First-principles data

Calculations on tetragonal MnCo2Sn [P4/mmm, #123] with BLYP (remark: doubtful: it includes the strain energy of another functional's geometry) yield an energy of formation of 0.2 eV per atom. In the lab, MnCo2Sn (Fm-3m) shows a formation enthalpy of -62.41 kJ/mol (powder, 298 K, high-temperature direct synthesis calorimetry). With r²SCAN+U, we obtain for Ba2CuWO6 [Cmc21] a bulk modulus of 101 GPa. Calculations on the (100) facet of tetragonal BaLaS2F [P4/nmm, #129] (t_film = 4.2 Å) with PBEsol+D3(BJ) yield a surface energy of 0.9 J/m². With r2SCAN, we obtain for rhombohedral Y2Zn16Al [R3m, #160] an interband ε2 (3 eV) of 22 and an interband ε2 (5 eV) of 5.1. With PBEsol, we obtain for hexagonal BaZnGe [P-6m2, #187] a lowest optical phonon at the zone centre (negative if imaginary) of 87.93 cm⁻¹. Calculations on monoclinic PbN3Br [P2_1/m, #11] with r2SCAN yield a mean electron mass of 1.05 electron masses. Calculations on rhombohedral Ti6Al7 [R-3m, #166] with r2SCAN yield an energy of formation of -0.4 eV per atom. Calculations on amorphous In70Sn18W12 oxide with r²SCAN+rVV10 (remark: a learned potential made the glass) yield a harmonic heat capacity (100 K) of 0.159 J/(g K), a harmonic heat capacity (150 K) of 0.230 J/(g K), a harmonic heat capacity (200 K) of 0.284 J/(g K), a harmonic heat capacity (250 K) of 0.323 J/(g K), a harmonic heat capacity (300 K) of 0.352 J/(g K) and a harmonic heat capacity (400 K) of 0.389 J/(g K).